Simulation summary

rhombohedral NaSn2Sb2 (R-3m) by r2SCAN+rVV10 => resistivity × MFP, worst axis 34.3 ×10⁻¹⁶ Ω m²
CaBiO(CO3)F (Pcca), holes by r2SCAN + SOC (remark: The holes are so heavy that they may hop rather than move in bands, which the calculation assumes) => (PF/τ)_max (300 K) 10 ×10¹⁰ W/(m K² s), (PF/τ)_max (600 K) 8.3 ×10¹⁰ W/(m K² s), (PF/τ)_max (900 K) 6.2 ×10¹⁰ W/(m K² s)
Mn2InGa (P4/mmm) by GGA-PBEsol => D(E) averaged from about 0.2 eV below to about 0.2 eV above EF 0.453 states/eV per atom, mean carrier speed at the Fermi energy 4.143 10⁵ m/s, DOS spin polarization near EF -22.97 %, maximum atom-resolved spin moment 2.549 μB
orthorhombic Ti3InO (Imma) by r²SCAN => indium electric field gradient (Vzz) -6.48 ×10²¹ V/m², quadrupole asymmetry parameter for indium 0.75, absolute value of the nuclear quadrupole coupling constant of indium 121 MHz, highest NQR transition frequency for In 19.2 MHz, oxygen electric field gradient (Vzz) 0.70 ×10²¹ V/m², quadrupole asymmetry parameter for oxygen 0.58
orthorhombic Mo2WPt6Cu3 (Cmmm), +1% biaxial strain in the (001) plane by r²SCAN => mean atomic volume 14.4 Å³ per atom
β-indium(II) selenide, F_Se center by r2SCAN+rVV10 with HSE06 band edges (remark: further charges may be stable) => transition level (−1/+1) above Ev 0.84 eV, transition level (−1/+1) below Ec 0.36 eV
B2 NdCd(110)/monoclinic InGa3N4(010) [wurtzite (11-20)] interface by r2SCAN+rVV10 (remark: this method failed a lab check: work of separation) => work of separation 2.12 J/m2
zinc-blende InAs (F-43m), Ge on As's site by r2SCAN+rVV10 with HSE06 band edges => acceptor level (−1/0) above Ev 0.12 eV, acceptor level (−1/0) below Ec 0.31 eV [measured: InAs (F-43m): defect level above the valence band = 0.014 eV (for Ge, acceptor); InAs (zincblende, F-43m): defect level above the valence band = 0.014 eV (for Ge, shallow acceptor)]
SrSn4Se8 (R-3m) by r2SCAN+rVV10 (remark: without LO-TO splitting) => ω_max(Γ) 230 cm^-1
ScTa2Pt9 (P4/mmm) by r²SCAN => shear modulus of elasticity 103 GPa, Young's modulus of elasticity 273 GPa, Poisson's ratio (μ) 0.32, calculated density 19.1 g/cm³, bulk modulus 257 GPa, universal elastic anisotropy index 0.14
monoclinic TiGeO4 (P21/c), Ti_i center by HSE => transition level (+3/+4) above Ev 2.70 eV, transition level (+3/+4) below Ec 0.52 eV
Sr2Pd6BP (R-3m) by r²SCAN => bare intraband plasma frequency ħω_p 2.87 eV, minimum unscreened ħω_p over polarizations 2.65 eV, lowest plasmon energy 11.67 eV, plasmonic quality factor −ε1/ε2 at 633 nm 0.01, solar energy absorption of an opaque layer 46 %, fraction of daylight transmitted by a 10-nm-thick film 35 %
B35 CoSn(10-10)/trigonal ZrS2(0001) interface by r2SCAN+rVV10 (remark: this method failed a lab check: work of separation) => work of separation 1.06 J/m2
HfZrV6Ge4 (Amm2), +2.4% biaxial strain in the (001) plane, other dimensions held by mBEEF (remark: doubtful: the average over energy may be far from the value at the Fermi level itself, and can even change the other way) => D(E) averaged from about 0.4 eV below to about 0.4 eV above EF 0.531 states/eV per atom
tetragonal LaTaRu (P4/nmm) by r²SCAN => reflectance at a wavelength of 450 nm 50 %, reflectance at a wavelength of 550 nm 54 %, reflectance at a wavelength of 633 nm 53 %, reflectance at a wavelength of 650 nm 53 %
CoTi5Se10 (P-1) by r²SCAN => magnetization M 0.00 μB/atom
orthorhombic Y2Ni2In(041) (Cmmm), no spin by r²SCAN => surface energy per unit area 1.25 J/m2
orthorhombic manganese(II) selenite (MnSeO3) (Pnma) by HSE => maximum absolute local magnetic moment on Mn (atomic-sphere integration) 4.28 μB [measured: ordered moment = 4.64 μB (for Mn, 2.6 K, neutron powder diffraction)]
trigonal Ba2SeCl2 (P-3m1) by r2SCAN+rVV10 => energy above hull (E_hull) 36 meV atom⁻¹, cohesive energy per atom 4.70 eV per atom, calculated density 4.18 g/cm³
hexagonal Hf2CSb (P63/mmc) by HSE => minimum optical phonon frequency ω_min at the Γ point (imaginary modes negative) 60.62 cm^-1
monoclinic Ca2Pt2Sn (C2/c) by r²SCAN => interband imaginary permittivity ε″ at 3 eV 9.9, interband imaginary permittivity ε″ at 5 eV 6.9
SrMn3Ge2 (P63/mmc) by r²SCAN => strontium electric field gradient (Vzz) -2.71 ×10²¹ V/m², quadrupole asymmetry parameter for strontium 0.00, absolute value of the nuclear quadrupole coupling constant of strontium 20.0 MHz, highest NQR transition frequency for Sr 3.33 MHz, germanium electric field gradient (Vzz) 3.24 ×10²¹ V/m², quadrupole asymmetry parameter for germanium 0.00
tetragonal Nb2Mn (I4/mmm) by r²SCAN => ωp 5.63 eV, RMS Fermi velocity 6.32 ×10⁵ m/s, product of electrical resistivity ρ and carrier mean free path λ 10.4 ×10⁻¹⁶ Ω m², lowest plasma frequency ωp 4.58 eV, Drude plasma energy (maximum over directions) 6.09 eV, ρλ product along the best axis 8.89 ×10⁻¹⁶ Ω m²
trigonal PdTiTeO6 (P-31c) by r²SCAN => high-frequency edge of the phonon DOS 702 cm^-1, highest LO phonon frequency at Γ 693 cm^-1, phonon band center 384 cm^-1, Debye temp. (from avg. phonon frequency) 737 K, largest phonon band gap 42 cm^-1, zero-point energy (ZPE) 71.5 meV atom⁻¹